Computed values

[r2SCAN+rVV10] NaGaSb4 (Pnma), temperature: 300: lattice thermal conductivity κL in the c direction at 300 K from the phonon BTE with the r2SCAN functional = 0.48 W/(m K)
[r2SCAN+rVV10] AuGaSe₂ (Ibam), temperature: 300: lattice thermal conductivity κL in the c direction at 300 K from the phonon BTE with the r2SCAN functional = 6.08 W/(m K)
[r2SCAN] AlN (P42/mnm), temperature: 300, grain: 20: lattice thermal conductivity κL in the c direction at 300 K from the phonon BTE with the r2SCAN functional = 320.70 W/(m K); vs measured: AlN (P63mc): thermal conductivity = 285 W/(m K) (295 K)
[r2SCAN] AgGaTeSe (Cc), temperature: 300: lattice thermal conductivity κL in the c direction at 300 K from the phonon BTE with the r2SCAN functional = 1.00 W/(m K)
[r2SCAN] Cs₂Li₂HfO₄ (C2/m), temperature: 300: lattice thermal conductivity κL in the c direction at 300 K from the phonon BTE with the r2SCAN functional = 0.69 W/(m K)